Computed values

Q: What does DFT (PBEsol) give for hexagonal ZnS (+2.4% axial strain in the [0001] direction)?
A: The cell parameter a is 3.757 Å, the c lattice constant is 6.351 Å, the theoretical density is 4.168 g/cc, the mean nearest-neighbour distance is 2.323 Å, the shortest Zn–neighbor distance in the first coordination shell is 2.323 Å and the d$_{max}$ from Zn to its first coordination shell is 2.344 Å.
When unstrained ZnS (wurtzite 2H, P63mc) is measured, the density is 4.09 g/cm³ (X-ray density). When unstrained ZnS (wurtzite, P63mc) is measured, a = 3.811, c = 6.234 Å (from (10-10) surface unit mesh, LEED intensity analysis).

Task: estimate the r2SCAN meta-GGA result for hexagonal hafnium gallium aluminum carbide Hf$_4$GaAlC$_2$ (P$\bar{6}$m2, No. 187).
Answer: magnetic moment 0.00 μB per atom

Q: What does r²SCAN+rVV10 give for monoclinic Pd$_3$Au$_2$ intermetallic (C2/m, No. 12)?
A: The theoretical density is 15.10 g/cc, the decomposition energy (negative if stable) is 7 meV/atom, the atomisation energy per atom is 4.27 eV atom⁻¹ and the electronic DOS g(E$_F$) is 1.03 per eV per atom.

Task: estimate the DFT (PBE) result for hexagonal GdFe$_2$Ni$_3$ intermetallic (P6/mmm, No. 191).
Answer: average volume per atom 14.3 A^3/atom

Q: What does DFT (PBE) give for trigonal rubidium chloride Rb$_3$Cl$_2$ (P$\bar{3}$m1, No. 164)?
A: The magnetic moment is 0.00 μB per atom.

Q: What does r2SCAN meta-GGA give for monoclinic cesium manganese vanadium oxide Cs$_4$Mn$_3$V$_4$O$_{15}$ (C2/m, No. 12)?
A: The formation enthalpy is -2.41 eV atom⁻¹.

Task: estimate the r2SCAN meta-GGA result for monoclinic sodium tantalum oxide Na$_3$TaO$_4$ (C2/c, No. 15).
Answer: theoretical density 5.47 g/cc, decomposition energy (negative if stable) -97 meV/atom and atomisation energy per atom 5.34 eV atom⁻¹

Q: What does HSE06 hybrid DFT give for cubic lithium aluminum silicide LiAlSi (F$\bar{4}$3m, No. 216)?
A: The calculated smallest valence-to-conduction band gap at the same k-point is 2.307 eV.

Task: estimate the DFT (PBE) result for hexagonal LiBaBi intermetallic (P$\bar{6}$2m, No. 189).
Answer: cell parameter a 8.380 Å, c lattice constant 5.074 Å, theoretical density 5.703 g/cc, mean nearest-neighbour distance 3.338 Å and shortest nearest-neighbor distance 3.219 Å

Q: What does PBE force theorem give for Mn3Ni8Sb5 (Pm-3m) (transition: Curie)?
A: The paramagnetic Curie temperature θ$_p$ (force theorem) is 336 K, the force-theorem magnon bandwidth is 72 meV and the D$_{sw}$ (magnetic force theorem) is 78 meV Å².

Task: estimate the DFT (PBE) result for ZrV2B6 (P6/mmm).
Answer: theoretical density 5.52 g/cc, decomposition energy (negative if stable) 31 meV/atom, atomisation energy per atom 6.86 eV atom⁻¹ and electronic DOS g(E$_F$) 0.33 per eV per atom

Task: estimate the r²SCAN+rVV10 result for monoclinic As2 Ge1 Hf1 Te6 (Cm, No. 8) (gap: G0W0, wavelength: 1064, thickness: 500).
Answer: calculated Kane energy at the minimum direct band gap 1.34 eV

Task: estimate the r²SCAN+rVV10 result for tetragonal Zr$_2$Ir intermetallic (I4/mcm, No. 140).
Answer: magnetic moment 0.00 μB per atom

Q: What does r2SCAN meta-GGA give for monoclinic barium tungsten oxide Ba$_3$WO$_6$ (P2$_1$/c, No. 14)?
A: The magnetic moment is 0.00 μB per atom.

Task: estimate the r2SCAN meta-GGA result for triclinic F2 O3 Sn1 W1 (P1, No. 1).
Answer: formation enthalpy -2.30 eV atom⁻¹

Q: What does r²SCAN+rVV10 give for monoclinic Ge2 Mg1 O6 Pb1 (C2/m, No. 12)?
A: The calculated bandgap energy is 3.65 eV.

Q: What does r2SCAN meta-GGA give for rock-salt LaTe (under biaxial strain of -4.5% in the (111) plane)?
A: The average volume per atom is 33.3 A^3/atom.
Experimentally, unstrained LaTe (Fm-3m) has a volume of 33.22 Å³/atom (diffraction).

Q: What does r²SCAN+rVV10 give for tetragonal potassium zinc tin selenide K$_2$ZnSn$_2$Se$_6$ (P4/ncc, No. 130)?
A: The effective mass of the large electron polaron is 0.692 mₑ, the phonon-renormalized hole mass (Fröhlich polaron) is 1.498 mₑ, the Fröhlich α$_e$ is 1.29, the large electron polaron binding energy is 28.6 meV, the Fröhlich α$_h$ is 1.85 and the large hole polaron binding energy is 41.2 meV.

Q: What does r²SCAN, from the Fermi surface give for tetragonal Mn$_3$AuZn intermetallic (I4mm, No. 107)?
A: The direction-averaged plasma frequency is 4.33 eV.

Task: estimate the WC result for tetragonal palladium platinum nickel silicide PdPt$_2$Ni$_3$Si$_6$ (P4mm, No. 99) (remark: doubtful: it includes the strain energy of another functional's geometry).
Answer: formation enthalpy -0.54 eV atom⁻¹

Task: estimate the GFN1-xTB (tight binding) result for hexagonal S2 Se2 Ti1 W1 (P$\bar{6}$m2, No. 187).
Answer: calculated bandgap energy 0.00 eV

Task: estimate the DFT (PBE) result for tetragonal LiTi$_2$In$_2$ intermetallic (I4/mmm, No. 139).
Answer: calculated bandgap energy 0.00 eV

Q: What does r²SCAN+rVV10 give for GaSn2Cl5 (I4/mcm)?
A: The formation enthalpy is -1.09 eV atom⁻¹.

Q: What does DFT (PBEsol) give for trigonal C1 Ge1 Mo1 W1 (P3m1, No. 156)?
A: The θ$_D$ from the mean sound velocity is 523.8 K.

Q: What does r2SCAN meta-GGA give for trigonal Cs7 I3 O6 Te2 (P$\bar{3}$, No. 147)?
A: The formation enthalpy is -1.67 eV atom⁻¹.

Q: What does r2SCAN meta-GGA give for the (111) surface of Au (Fm-3m) (9.6 Å film)?
A: The average DOS within approximately ±0.2 eV of the Fermi level is 0.294 states/eV per atom.

Q: What does DFT (PBEsol) give for tetragonal barium silver arsenide BaAg$_2$As$_2$ (I4/mmm, No. 139) (fixed BaPd$_2$As$_2$ cell)?
A: The lowest optical phonon frequency at Γ (imaginary shown as negative) is -66.74 cm⁻¹.

Q: What does r²SCAN+rVV10 give for CsVH3 (P4/mmm)?
A: The magnetic moment is 0.00 μB per atom.

Task: estimate the DFT (PBEsol) result for lithium niobite (LiNbO$_2$) (under biaxial strain of -0.75% in the (0001) plane).
Answer: E$_{strain}$ 2.068 meV/atom and half-trace of the in-plane stress tensor (compression negative) -4.233 GPa

Q: What does HSE06 hybrid DFT give for cubic cesium telluride Cs$_4$Te (Pm$\bar{3}$m, No. 221)?
A: The calculated bandgap energy is 0.00 eV.

Q: What does r²SCAN+rVV10 give for tetragonal thorium chloride ThCl$_4$ (I422, No. 97)?
A: The formation enthalpy is -2.47 eV atom⁻¹.
In experiments on ThCl4 (β), the formation enthalpy is -1186.3 kJ/mol (298 K).

Q: What does DFT (PBEsol) give for antifluorite Rb$_2$S?
A: The G$_H$ is 8.03 GPa, the modulus of elasticity (Hill average) is 20.92 GPa, the C$_{11}$ is 31.35 GPa, the C$_{12}$ is 10.81 GPa and the C$_{44}$ is 6.80 GPa.